{"compound": "hafnium titanium tin sulfide Hf2TiSnS8", "space_group": "P3m1, No. 156", "system": "Ti_Hf^0 defect (site 1 of 2), 36 atoms per supercell, pure elements as reference", "method": "optB86b-vdW", "remark": "doubtful: it includes the strain energy of another functional's geometry", "formation energy [eV]": 0.95}
{"compound": "Mo-Co compound MoCo3", "space_group": "P4/mmm, No. 123", "method": "r2SCAN", "remark": "doubtful", "volume [Å³ per atom]": 12.0, "measured": "MoCo3 (P63/mmc): volume = 11.69 Å³/atom (diffraction)"}
{"compound": "C13H18N2O4S", "space_group": "P-1", "method": "r²SCAN+rVV10", "nearest neighbours (C–H) [Å]": 1.08, "nearest neighbours (C–O) [Å]": 1.21, "nearest neighbours (C–N) [Å]": 1.32, "nearest neighbours (C–C) [Å]": 1.38, "nearest neighbours (O–S) [Å]": 1.45}
{"compound": "magnesium zinc arsenide Mg2ZnAs2", "space_group": "P3m1, No. 156", "method": "AFQMC on cohesion (with the RPA's size correction)", "cohesive energy by AFQMC [eV per atom]": 2.68, "share of the cohesive energy that comes from correlation [%]": 49.4}
{"compound": "C11H8N4O7", "space_group": "P-1", "method": "r²SCAN+rVV10", "formation energy [eV per atom]": -0.15}
{"compound": "diamond-cubic Ge", "space_group": "Fd-3m, No. 227", "system": "interstitial tantalum diffusion, 2+ charge state, unpaired electrons: 3", "method": "HSE06", "migration barrier (in all three dimensions) [eV]": 1.42}
{"compound": "rhombohedral Bi2Te3", "space_group": "R-3m, No. 166", "method": "PBE+D3", "isotropic shear modulus [GPa]": 23.0, "isotropic Young's modulus [GPa]": 57.0, "isotropic Poisson's ratio": 0.240, "elastic constant C11 [GPa]": 74.1, "elastic constant C12 [GPa]": 17.9, "elastic constant C13 [GPa]": 25.8, "measured": "shear modulus = 18 GPa (polycrystal, 300 K, resonant ultrasound), Young's modulus = 47 GPa (polycrystal, 300 K, resonant ultrasound), C11 = 68.47 GPa (single crystal, 300 K, sound velocity), C12 = 21.77 GPa (single crystal, 300 K), C13 = 27.04 GPa (single crystal, 300 K)"}
{"compound": "HgScF5", "space_group": "Immm", "method": "r2SCAN", "r2SCAN gap without the coupling [eV]": 3.50}
{"compound": "Cu3MnSe4", "space_group": "I-42m", "method": "r2SCAN", "site moments (Mn) [μB]": 3.73, "site moments (Se) [μB]": -0.18}
{"compound": "Fe-Pt-Pd compound Fe4PtPd3", "space_group": "C2/m, No. 12", "method": "EAM (force field)", "bulk modulus [GPa]": 178}
{"compound": "HfZrAu", "space_group": "P4/mmm", "method": "r2SCAN", "plasma frequency [eV]": 3.57, "rms Fermi velocity [×10⁵ m/s]": 5.24, "resistivity times mean free path [×10⁻¹⁶ Ω m²]": 21.8, "lowest plasma frequency [eV]": 3.15, "highest plasma frequency [eV]": 3.77, "resistivity times mean free path along best axis [×10⁻¹⁶ Ω m²]": 19.6}
{"compound": "GaCl2I", "space_group": "C2/m", "system": "at 4.5 GPa", "method": "PET-OMat-S+D3(BJ) (machine-learned potential)", "lowest optical phonon at the zone centre (negative if imaginary) [cm⁻¹]": -26.72}